When orthorhombic YScCo2Al in Imm2 is calculated with r2SCAN meta-GGA (remark: With all its spins parallel, the crystal lies 11 meV per spin above this order in r2SCAN, which is far more than in the model. So its spins don't follow the model, and none of these values can be relied on), the Curie Weiss temperature is 430 K.
When triclinic NaFe2(HPO4)(PO4) in P-1 is calculated with r²SCAN+U, the Curie Weiss temperature is -17 K.
We ran r2SCAN meta-GGA on La6FeTe2 in P-62m and found that its Curie Weiss temperature is 292 K.
When trigonal Ba2ZnCoO2Te2 in P3m1 is calculated with r2SCAN meta-GGA, the Curie Weiss temperature is -172 K.
When Y3VO5(OH)3 in P21/m is calculated with r²SCAN+U, the Curie Weiss temperature is 1.7 K.
When monoclinic RbNaMnCl4 in P2_1/m is calculated with r²SCAN+U+rVV10, the Curie Weiss temperature is -6.0 K.
When triclinic Na2Cu(SeO4)2 in P-1 is calculated with r²SCAN+U, the Curie Weiss temperature is 3.3 K.
When NaIn2VF6 in R-3m is calculated with r²SCAN+U, the Curie Weiss temperature is -0.83 K.
We ran r²SCAN+U on monoclinic AlWO4 in P2_1/c and found that its Curie Weiss temperature is -22 K.
When tetragonal CaCoF4 in I4/mcm is calculated with r²SCAN+U, the Curie Weiss temperature is -5.8 K.
We ran r2SCAN meta-GGA on ZrVCr in Imma and found that its Curie Weiss temperature is -1660 K.
We ran r²SCAN+U on rhombohedral Ba2La2MnW2O12 in R-3m and found that its Curie Weiss temperature is -22 K.
When Tl3Cd2MnF9 in P-3m1 is calculated with r²SCAN+U, the Curie Weiss temperature is -14 K.
When Ba2CoO4 in Cmcm is calculated with r²SCAN+U, the Curie Weiss temperature is -115 K. Experimentally, Ba2CoO4 (P21/c) has a Curie-Weiss temperature of -109 K (roughly, along a, from the magnetic susceptibility, on a single crystal).
When langasite-type Pb3Mn3(TeO6)(PO4)2 is calculated with r²SCAN+U, the Curie Weiss temperature is -17 K.
When tetragonal V5MnRu4 in P4/mmm is calculated with r2SCAN meta-GGA, the Curie Weiss temperature is -2400 K and the magnon bandwidth is 733 meV.
We ran r²SCAN+U on trigonal KCdCrF6 in P-31c and found that its Curie Weiss temperature is -0.81 K.
When monoclinic MnMo2Se4S2 in Cc is calculated with r2SCAN meta-GGA, the Curie Weiss temperature is -1000 K.
When monoclinic CaLaMo2O6 in Pm is calculated with r2SCAN meta-GGA, the Curie Weiss temperature is -328 K.
When hexagonal ScFeP in P-62m is calculated with r2SCAN meta-GGA, the Curie Weiss temperature is -179 K.
When triclinic In2Cr3F8 in P-1 is calculated with r²SCAN+U+rVV10, the Curie Weiss temperature is -671 K.
We ran r²SCAN+U+rVV10 on Cd2CoBr6 in P-31m and found that its Curie Weiss temperature is -4.9 K.
When monoclinic Gd2ZnO4 in C2/m is calculated with r2SCAN meta-GGA, the Curie Weiss temperature is -20 K.